Computed values

CaAl<sub>12</sub>Si<sub>4</sub>O<sub>27</sub> (P-3) by r²SCAN => hull distance 27 meV/atom, cohesive energy 6.42 eV per atom, D<sub>calc</sub> 3.87 g/cm³
Li<sub>2</sub>BaSiS<sub>4</sub> (I-42m) by r²SCAN+D4 (remark: without LO-TO splitting) => top zone-centre optical mode 513 1/cm
TaNb<sub>14</sub>Pt (Cmmm) by r²SCAN => B<sub>0</sub> 185 GPa
ScZn2Al (P4/mmm) by r²SCAN => reflectivity for light of wavelength 450 nm 49 %, reflectivity for light of wavelength 550 nm 54 %, reflectivity for light of wavelength 633 nm 53 %, reflectivity for light of wavelength 650 nm 53 %
Sc<sub>2</sub>MoAl<sub>5</sub> (I4mm) by r²SCAN => enthalpy of formation -0.37 eV per atom
Mg2V2O7 (C2/m) by r²SCAN => mean atomic volume 12.0 A^3/atom; vs experiment: Mg2V2O7 (P-1): volume = 12.13 Å³/atom (diffraction)
BaZnIn<sub>2</sub>Ge (Imm2) by r²SCAN => D<sub>calc</sub> 6.42 g/cm³
(0 1 0) Sr<sub>3</sub>Pt<sub>2</sub>O<sub>6</sub> surface (C2/c), top layer Sr<sub>2</sub>O<sub>2</sub>, then Sr by r²SCAN => depth of empty surface states below the conduction band minimum 0.23 eV, mean of the two principal surface stresses (tension positive) 2.5 N/m
TlFe<sub>3</sub>F<sub>9</sub> (Amm2) by r²SCAN+U => net spin moment 0.00 μ_B/atom
MgIr<sub>2</sub>Ga (P4/mmm) by r²SCAN => reflectivity for light of wavelength 450 nm 45 %, reflectivity for light of wavelength 550 nm 45 %, reflectivity for light of wavelength 633 nm 41 %, reflectivity for light of wavelength 650 nm 40 %
MgNiRh<sub>2</sub>N (P4/mmm) by r²SCAN => imaginary part of the interband dielectric function at 0.5 eV 62, imaginary part of the interband dielectric function at 0.75 eV 57, imaginary part of the interband dielectric function at 1 eV 37, imaginary part of the interband dielectric function at 1.25 eV 32, imaginary part of the interband dielectric function at 1.5 eV 29, imaginary part of the interband dielectric function at 2 eV 15
Hf<sub>4</sub>SiC<sub>2</sub>As (P-6m2) by r²SCAN => unscreened free-electron (Drude) plasma energy 3.55 eV, smallest principal Drude plasma energy ħω_p 2.12 eV, lowest plasmon frequency 20.06 eV, plasmonic figure of merit −ε′/ε″ at 633 nm 0.03, fraction of incident sunlight absorbed by an opaque specimen 47 %, VLT (10 nm film) 29 %